First-principles data

r2SCAN run on Pd5Cu5B2 (space group F-43m) finished: volume = 12 A^3/atom [lab value: volume 12.15 Å³/atom (293 K, diffraction)]
r2SCAN run on spinel Yb2FeS4 finished: local magnetic moment on Yb = 0.59 Bohr magnetons, local magnetic moment on Fe = 3.68 Bohr magnetons, local magnetic moment on S = 0.13 Bohr magnetons
PBEsol run on titanium dioxide (space group P6_3/mmc, hexagonal), external pressure of 6 GPa finished: volume = 23 A^3/atom [lab value: TiO2 (P42/mnm) at ambient pressure: volume 10.38 Å³/atom (diffraction)]
r2SCAN run on α-alane (aluminum hydride), at T = 300 K finished: percentage ratio of third-order to harmonic forces under classical thermal sampling = 19, percent of heat-carrying phonon scattering due to four-phonon processes = 5, coherences' conductivity κC as a percentage of total lattice thermal conductivity = 0.00
a learned potential run on a-Si23.6Al13.4Y2.4O40.7N20 finished: mass per unit volume = 2.927 g/cm³, atomic number density = 81.491 atoms/nm³, ⟨CN_cation⟩ = 4.247
r²SCAN + spin-orbit coupling run on Fe3Co (space group R-3m) finished: orbital magnetic moment of cobalt with spins along c = 0.065 Bohr magnetons, local orbital moment on Co for spin quantisation along the a axis = 0.070 Bohr magnetons
r2SCAN run on FeRh4Zn2Sn (space group P4/mmm, tetragonal) finished: magnetization M = 0.6 μ_B/atom
r2SCAN run on Fe5Ir4 (space group I4/mmm) finished: average QTAIM atomic volume of Fe = 10.4 Å³, average QTAIM atomic volume of Ir = 16.7 Å³
r²SCAN+rVV10 run on CsCaScBr6 (space group P312, trigonal) finished: energy spacing of the two uppermost valence bands = 0.00 eV
r²SCAN+rVV10 run on Cu3Sc4Te8 (space group Imm2, orthorhombic) finished: copper 3d occupation number per atom = 9.8, mean energy of the filled copper 3d states measured from the Fermi level = -2.36 eV, scandium 3d occupation number per atom = 1.7, mean energy of the filled scandium 3d states measured from the Fermi level = -2.12 eV, tellurium 5s occupation number per atom = 1.8, mean energy of the filled tellurium 5s states measured from the Fermi level = -10.94 eV
HSE06 + spin-orbit coupling run on Si0.46875Ge0.53125/Si0.59375Ge0.40625 on Ge(001) finished: conduction band offset Ec(second layer) − Ec(first layer) = -0.123 eV, valence band offset Ev(first layer) − Ev(second layer) = 0.056 eV, calculated Eg(first layer) = 0.681 eV, calculated Eg(second layer) = 0.614 eV
r2SCAN run on YAu2Al (space group Fm-3m, cubic) finished: volume = 20 A^3/atom
r²SCAN+U run on SrSnVF6 (space group P-31c) finished: E above hull = 162 meV per atom, theoretical density = 4.29 g/cm³, SOC-corrected formation energy = -3.093 eV per atom
r²SCAN+U+rVV10 run on Bi2MnBr8 (space group C2/m) finished: calculated Eg (direct) = 2.52 eV, calculated Eg^SOC = 1.63 eV
PBEsol+DMFT run on MnAu2Ga (space group Fm-3m, cubic), at the lattice parameters of MnCu2Ga finished: calculated bandgap energy = 0.0 eV
r²SCAN and r²SCAN+rVV10 run on ScSbS3 (space group P2_1/m, monoclinic) finished: ε∞ = 8.15, lattice contribution to the static dielectric constant = 10.4, real part of the refractive index = 2.85, birefringence = 0.729, sub-gap reflectivity R = 0.231, electronic contribution to the polarizability = 19.5 Å³ per formula unit
r²SCAN+U run on K3TiF6 (space group P-1, triclinic) finished: C11 = 47.1 GPa, C12 = 30.2 GPa, C13 = 35.4 GPa, C22 = 49.3 GPa, C23 = 36.9 GPa, C33 = 55.5 GPa
r2SCAN run on SmRh3Si2 (space group P6/mmm, hexagonal) finished: 450 nm reflectance = 40 %, 550 nm reflectance = 65 %, 633 nm reflectance = 62 %, 650 nm reflectance = 62 %
r²SCAN+U run on huntite-type lanthanum iron borate, at T = 300 K finished: lattice heat conductivity = 4.2 W m⁻¹ K⁻¹, isotopically pure κph = 4.2 W m⁻¹ K⁻¹, phonon thermal conductivity for a grain size of 100 nm = 3.6 W m⁻¹ K⁻¹, thermal diffusivity of the lattice = 1.6 mm²/s, isochoric volumetric heat capacity = 2.57 MJ/(m³ K), heat-capacity-weighted relative anharmonic linewidth (% of phonon frequency) = 2.0
PBEsol run on Ni2TeSe3S3 (space group P31m, trigonal), 1/1 superlattice finished: transverse elastic wave velocity in the polycrystal = 2.015 km s⁻¹, ΘD (elastic) = 256.4 K
r²SCAN with HSE06 band edges run on Y2Mo4O15 (space group P2_1/c, monoclinic), native Mo interstitial finished: ZPL of the conduction-band-to-defect transition (initial charge state +4) = 3.11 eV, Franck–Condon shift for electron capture at charge +4 = 0.65 eV, average vibrational quantum for electron capture by a centre of charge +4 = 82 meV, S (Huang–Rhys, lower bound) for e⁻ capture at q = +4 = 8.0, classical barrier for electron capture by multiphonon emission at a center of charge +4 = 2.31 eV, PL band maximum ħω_max for radiative capture of a CBM electron in charge state +4 = 2.46 eV
r²SCAN+rVV10 run on WMoSe4 (space group P-3m1, trigonal), at T = 600 K finished: wavenumber below which vibrational modes carry 50% of the heat current = 70 cm^-1, wavenumber below which vibrational modes carry 90% of the heat current = 120 cm^-1
r²SCAN with HSE06 band edges run on SrGa2As2 (space group P2/m, monoclinic), vacancy on the As sublattice, 2n position, fractional coordinates 0.24, 0.5, 0.02, growth limit with the lowest E_form for this defect finished: defect formation energy at the valence band maximum (q = -1) = 2.59 eV, defect formation energy at the valence band maximum (q = -3) = 4.11 eV
r2SCAN run on chalcopyrite silver gallium sulfide (space group I-42d, tetragonal), (001) biaxial strain, ε = -4.5% finished: length of lattice vector a = 5.497 Å, lattice constant c = 11.07 Å, theoretical density = 4.798 g/cm³, average nearest-neighbor distance ⟨dNN⟩ = 2.335 Å, shortest bond length from S to its first coordination sphere = 2.278 Å, largest S–ligand distance in the first coordination shell = 2.505 Å [lab value: unstrained AgGaS2 (chalcopyrite, I-42d): a = 5.75 Å (300 K), density 4.72 g/cm³ (X-ray)]
r2SCAN run on Sc3InAlN5 (space group R3m, rhombohedral) finished: lowest zone-center optical phonon frequency (negative if imaginary) = 104.3 cm^-1, lattice thermal conductivity (κxx + κyy + κzz)/3 at 300 K = 9.137 W m⁻¹ K⁻¹, lattice thermal conductivity perpendicular to the c axis at 300 K = 10.22 W m⁻¹ K⁻¹, lattice thermal conductivity κL along c at 300 K = 6.968 W m⁻¹ K⁻¹, orientation-averaged phonon thermal conductivity at 300 K for isotopically pure material = 9.142 W m⁻¹ K⁻¹
r2SCAN run on Nb2MoIr (space group P4/mmm, tetragonal), 193Ir Mössbauer spectrum finished: Ir Mössbauer shift δ (w.r.t. Ir metal) = 1.56 mm/s
r2SCAN run on Ag5Al6 (space group C2/m, monoclinic) finished: density of electronic states g(E) within roughly 0.4 eV on either side of the Fermi level = 0.279 states/eV per atom
PET-OMat-S+D3(BJ) (machine-learned potential) run on SnSTe (space group P2_1/c, monoclinic) finished: heat of formation = -0.2 eV per atom
PET-OMat-S (machine-learned potential) run on Sc3Au2In (space group P4/mmm, tetragonal) finished: second-order elastic constant C44 = 48.24 GPa, νH = 0.326, polycrystalline longitudinal sound velocity = 3.888 km s⁻¹, transverse elastic wave velocity in the polycrystal = 1.974 km s⁻¹, ΘD (elastic) = 239.6 K
r²SCAN+rVV10 run on MoP(10-10) [P-6m2] with a NbP(001) [I4_1md] overlayer finished: shortest distance across the interface = 2.50 Å
r2SCAN run on Zr6C3O2N (space group C2/m) finished: nitrogen 2p occupation number per atom = 4.2, mean energy of the filled nitrogen 2p states measured from the Fermi level = -4.94 eV
r2SCAN run on Mg4Ni6Ge2O12(AsO4) (space group Cm, monoclinic), (010)-oriented surface finished: surface energy γ = 1.5 J/m²